DFT results

Crystal, Space group, System, Functional, Result, experimental value
chromium(II) chloride (CrCl2), Pnnm, -, r²SCAN, volume 23 Å³ per atom, volume = 22.88 Å³/atom (diffraction)
Hf3TiS2Se6, C2/m, "sheet, 1 layer", optPBE-vdW, surface ionization energy 5.7 eV, -